compound & symmetry & system & method & volume [Å3/atom] & expt. \\
\hline
cubic CsLi$_4$F$_5$ & F$\bar{4}$3m & - & HSE06 & 13.7 & - \\
tetragonal CaPt$_2$Al$_2$ & P4/nmm & - & r2SCAN+rVV10 & 18.3 & - \\
CrB-type zirconium monosilicide & - & -2.25% biaxial strain in the (010) plane & LDA & 16.3 & unstrained ZrSi (Cmcm): volume = 17.49 Å³/atom (diffraction) \\
hexagonal WMoN$_2$ & P$\bar{6}$m2 & +1% biaxial strain in the (0001) plane & PET-MAD-S 1.6 (machine-learned potential) & 10.2 & - \\